We ran LDA on the L11 NiCu(101̄0) surface (R3̄m, rhombohedral) (4.2 Å film) and found that its calculated band-gap energy is 0.00 eV.
When RbMgBi (P4/nmm, tetragonal) is calculated with HSE06, the calculated band-gap energy is 0.95 eV.
When KLiO₂ (P6₃/mmc, hexagonal) is calculated with HSE06, the calculated band-gap energy is 3.51 eV.
In experiments on Rh2O3 (R-3c), the band gap is 1.4 eV (I). When Rh₂O₃ (R3̄c, rhombohedral) is calculated with HSE06, the calculated band-gap energy is 2.54 eV.
We ran r²SCAN+U on Co2MnFe2SnO8 (C2/m) and found that its calculated band-gap energy is 0.39 eV.
We ran r²SCAN+rVV10 on TlBi2Te2 (R-3m) and found that its calculated band-gap energy is 0.34 eV.
In the lab, BaSe (Fm-3m) shows a band gap of 3.6 eV. We ran PBE+D3 on rock salt BaSe (Fm3̄m, cubic) and found that its calculated band-gap energy is 2.10 eV.
We ran GW (G0W0 from PBE) on half-Heusler TiNiSi (-1.2% uniaxial strain along [001]) and found that its calculated band-gap energy is 1.08 eV.
In the lab, unstrained AlN (wurtzite, P63mc) shows a band gap of 6.2 eV (298 K). We ran GW (G0W0 from PBE) on wurtzite AlN (P63mc) (-0.75% biaxial strain in the (0001) plane) and found that its calculated band-gap energy is 5.82 eV.
When ScSiO₂(PO₄) (P1, triclinic) is calculated with PBE0, the calculated band-gap energy is 7.68 eV.
When LiTlPo (P6₃mc, hexagonal) is calculated with HSE06, the calculated band-gap energy is 0.61 eV.
Experiment gives AgCl (Fm-3m) a band gap of 3.25 eV (0 K, indirect). When B3 AgCl is calculated with HSE06@PBE, the calculated band-gap energy is 2.73 eV.
We ran HSE06 on NbSe2Cl2 (P-1) and found that its calculated band-gap energy is 1.88 eV.
When LiCu₂O₃ (Pmmn, orthorhombic) is calculated with r²SCAN, the calculated band-gap energy is 0.00 eV.
Experiment gives unstrained BN (cubic, F-43m) a band gap of 6.4 eV. We ran HSE06@PBE on cubic BN (-1% biaxial strain in the (110) plane) and found that its calculated band-gap energy is 5.76 eV.
We ran G0W0 with spin-orbit coupling on LaMgAsI2 (P2/m) and found that its calculated band-gap energy is 1.80 eV.
When BiAuOS (Cmme, orthorhombic) is calculated with r²SCAN+rVV10, the calculated band-gap energy is 0.00 eV.
We ran r²SCAN+U on Sr₂MoO₄ (I4/mmm, tetragonal) and found that its calculated band-gap energy is 1.19 eV.
When Ti₅C₂N₃ (R3̄m, rhombohedral) (-2% biaxial strain in the (0001) plane) is calculated with PBEsol, the calculated band-gap energy is 0.00 eV.
We ran r²SCAN+rVV10 on rhombohedral Cr₂Se₃ and found that its calculated band-gap energy is 0.00 eV.
When Sb2SC (P63/mmc) is calculated with LDA, the calculated band-gap energy is 0.00 eV.
When Al2BP3O12 (C2) is calculated with r²SCAN, the calculated band-gap energy is 6.64 eV.
We ran HSE06@PBE on NaPF₆ (Fm3̄m, cubic) (+1.5% biaxial strain in the (001) plane) and found that its calculated band-gap energy is 9.72 eV.
In the lab, unstrained ZnO (P63mc) shows a band gap of 3.2 eV (bulk). We ran HSE06+D3(BJ) on wurtzite ZnO (P6₃mc, hexagonal) (+3.6% biaxial strain in the (0001) plane) and found that its calculated band-gap energy is 2.51 eV.